When a (110) slab of erbium nickel boride ErNi2B2 (#15) (ISPIN = 1) is calculated with r2SCAN meta-GGA, the surface energy is 2.09 J/m2.
When AgCuS6Sc2Sn2 (#8) is calculated with HSE06 hybrid DFT, the energy of formation is -1.08 eV/atom.
When the Sr-Au-Ga compound Sr3Au3Ga8 (#12) is calculated with r2SCAN meta-GGA, the calculated band gap is 0.00 eV.
When the lead selenide Pb3Se4 (#5) is calculated with r²SCAN+rVV10, the energy of formation is -0.53 eV/atom.
We ran HSE06 + SOC on electrons as charge carriers in ilmenite-type CuO3V (#148) and found that its Seebeck coefficient at 300 K (doping 1e+18 per cm³) is -742 μV/K, its Seebeck coefficient at 300 K (doping 1e+19 per cm³) is -544 μV/K, its Seebeck coefficient at 300 K (doping 1e+20 per cm³) is -347 μV/K and its Seebeck coefficient at 300 K (doping 1e+21 per cm³) is -163 μV/K.
We ran MACE-MPA-0 (machine-learned potential) on the niobium sulfide NbS (#187) and found that its volume is 15.5 Å³/atom. Measurements on NbS (P-6m2) find a volume of 15.55 Å³/atom (diffraction).
We ran r²SCAN+U on the thallium mercury uranium chloride TlHg2UCl6 (#225) and found that its net moment is 0.00 μB/atom.
We ran r2SCAN meta-GGA on TaW3 (P2/m) and found that its shear modulus is 130 GPa, its Young's modulus is 339 GPa, its Poisson ratio is 0.31, its density is 18.6 g/cm³, its hydrostatic bulk modulus is 292 GPa and its universal anisotropy index is 0.08.
We ran r²SCAN+U on Li3Mg2Ni2RuO8 (Fmm2) and found that its net moment is 0.00 μB/atom.
When a Si2N2O(110)/SrO2(001) stack is calculated with r²SCAN+rVV10, the work of separation is 1.67 J/m², the shortest distance across is 1.75 Å and the interface dipole is 2.42 eV.
When the francium cerium zinc selenide FrCeZnSe3 (#63) is calculated with r²SCAN+rVV10, the electron density of states mass is 9.3 m_e, the effective density of conduction states at 300 K is 7.1e+20 per cm³, the distance to the next conduction band of its spin is 0.00 eV, the hole density of states mass is 29 m_e, the effective density of valence states at 300 K is 3.8e+21 per cm³ and the distance to the next valence band of its spin is 0.00 eV.
When LaNbO5 (#14) is calculated with r²SCAN+rVV10, the density is 5.67 g/cm³ and the cohesive energy is 6.43 eV/atom.
We ran r²SCAN+U on Ti2O3 (C2/m) and found that its energy above competing phases is 13 meV/atom.
We ran r²SCAN+D3(BJ)-ATM on Al4CO4 (#36) (-2% [010] uniaxial strain) and found that its volume is 12.2 Å³/atom. Experimentally, unstrained Al4CO4 (Cmc21) has a volume of 12.46 Å³/atom (diffraction).
We ran r2SCAN meta-GGA on LaRhCuGa2 (I-4m2) and found that its colour CIELAB (L*) is 76, its colour CIELAB (a*) is 4, its colour CIELAB (b*) is 7 and its colour CIELAB (C*) is 8.
We ran r²SCAN+DMFT at 600 K with a fixed double counting, paramagnetic on the Mo-Mn-Fe compound MoMnFe (#91) (double counting: fixed, kelvin: 600) and found that its paramagnet's gap by DMFT is 0.0 eV.